Calculated properties

Q: What does r²SCAN give for Ag6Zn3F14 (space group P3)?
A: The effective density of valence states at 300 K is 1.2e+21 per cm³, the distance to the next valence band of its spin is 0.00 eV and the distance to the valence top of the other spin is 0.06 eV.

Q: What does HSE06 give for AgPdO₂ (space group I4₁22)?
A: The sizes of the largest moments within atomic spheres (Ag) is 0.45 μB and the sizes of the largest moments within atomic spheres (O) is 0.24 μB.

Q: What does DD-RSH-CAM give for N on O's site in Ca2(C2O4)Cl2·2H2O (space group C2/m) (site 8j at 0.11 0.32 0.99)?
A: The transition level above valence band (+1/0) is 4.13 eV, the transition level below conduction band (+1/0) is 3.52 eV, the transition level above valence band (0/-1) is 4.78 eV and the transition level below conduction band (0/-1) is 2.87 eV.

Q: What does r²SCAN give for Ag₂FeGeSe₄ (space group Pmn2₁)?
A: The computed band gap is 0.56 eV.

Q: What does r²SCAN+rVV10 shifted to the HSE06 gap give for Rb₂GaAlS₄ (space group Fddd)?
A: The refractive index at 589 nm (along a) is 2.05, the refractive index at 589 nm (along b) is 1.97 and the refractive index at 589 nm (along c) is 1.95.

Task: estimate the r²SCAN + SOC result for negative charge carriers (e⁻) in KY₂CuS₄ (space group Cmcm).
Answer: highest power factor over relaxation time (300 K) 6.1 ×10¹⁰ W/(m K² s), highest power factor over relaxation time (600 K) 16 ×10¹⁰ W/(m K² s) and highest power factor over relaxation time (900 K) 26 ×10¹⁰ W/(m K² s)

Q: What does r²SCAN give for Rb₂KSnF₆ (space group R-3m)?
A: The formation energy is -2.81 eV/atom.

Q: What does r²SCAN+rVV10 give for TaTe₄ (space group P4/mcc)?
A: The interband ε2 (0.5 eV) is 22, the interband ε2 (0.75 eV) is 7.8, the interband ε2 (1 eV) is 5.7, the interband ε2 (1.25 eV) is 16, the interband ε2 (1.5 eV) is 14 and the interband ε2 (2 eV) is 17.

Q: What does r²SCAN give for Ti3MoC4 (space group R-3m)?
A: The field gradient Vzz (Mo) is -4.98 ×10²¹ V/m², the field gradient's asymmetry (Mo) is 0.00, the quadrupole coupling size (Mo) is 2.65 MHz and the highest NQR line (Mo) is 0.795 MHz.

Q: What does r²SCAN give for Nb₂WCr (space group P4/mmm)?
A: The resistivity times mean free path along worst axis is 12.9 ×10⁻¹⁶ Ω m².

Q: What does r²SCAN give for Nd₃Cu₄Ge₄ (space group Immm)?
A: The plasma frequency is 3.04 eV, the rms Fermi velocity is 5.67 ×10⁵ m/s, the resistivity times mean free path is 31.7 ×10⁻¹⁶ Ω m², the lowest plasma frequency is 2.48 eV, the highest plasma frequency is 3.72 eV and the resistivity times mean free path along best axis is 22.2 ×10⁻¹⁶ Ω m².

Task: estimate the r²SCAN+U result for CuCrV₄O₁₂ (space group C2).
Answer: bulk modulus 74 GPa

Q: What does r²SCAN+rVV10 give for C₁₅H₁₃N₃O₃ (space group P-1)?
A: The energy above hull is 333 meV/atom, the cohesive energy is 5.03 eV/atom and the density is 1.43 g/cm³.

Q: What does r²SCAN give for Ti₂TaCo₃ (space group P4/mmm)?
A: The permittivity at 633 nm (ε1) is 12 and the permittivity at 633 nm (ε2) is 19.

Q: What does HSE06 give for RbCuUS₄ (space group P-1)?
A: The computed least direct gap is 1.50 eV.

Task: estimate the r²SCAN+rVV10 with HSE06 band edges result for a Mg monovacancy in MgPSeS₂ (space group C2/m) (optimal growth conditions for forming the defect) (remark: further charges may be stable).
Answer: formation energy with Fermi level in mid gap 0.52 eV

Q: What does r²SCAN shifted to the HSE06 gap give for CsCuRhF₆ (space group Imma)?
A: The refractive index at long wavelengths is 1.65, the electronic permittivity is 2.73, the refractive index at 589 nm is 1.69, the birefringence at long wavelengths is 0.018, the birefringence at 589 nm is 0.017 and the Abbe number is 23.

Task: estimate the PBEsol+D3(BJ) result for Ba₃BPO₃ (space group P6₃/mmc).
Answer: formation energy -2.51 eV/atom

Task: estimate the r²SCAN result for the (10-11) surface of 2H-YCuO2 (space group P63/mmc) (ending in half a plane of Y over O, from the bulk band edges).
Answer: surface ionization energy 3.34 eV

Q: What does r²SCAN+rVV10 give for C12H13N3O6 (space group P21)?
A: The energy above hull is 354 meV/atom, the cohesive energy is 4.80 eV/atom and the density is 1.64 g/cm³.

Task: estimate the PBEsol result for chalcopyrite InGaP2 (space group I-42d).
Answer: computed smallest direct gap 1.097 eV
Experiment gives InGaP2 (alloy, F-43m) a band gap of 1.9 eV (295 K).

Q: What does a dielectric-dependent hybrid + SOC give for the CaSnO₃–KNbO₃ heterointerface, strained to KTaO₃ (001) (remark: this method failed a lab check: barrier for electrons)?
A: The electron barrier from the first layer into the second is -1.107 eV.

Task: estimate the r²SCAN result for Sr3Al2MoO9 (space group P-3m1).
Answer: rms displacement along one axis at 0 K (Sr) 0.038 Å, rms displacement along one axis at 0 K (Al) 0.043 Å, rms displacement along one axis at 0 K (Mo) 0.029 Å and rms displacement along one axis at 0 K (O) 0.055 Å

Q: What does r²SCAN give for the 189Os Mössbauer spectrum of Sn15Os3O14 (space group Cm)?
A: The mean isomer shift against a source of ¹⁸⁹Ir is 0.70 mm/s.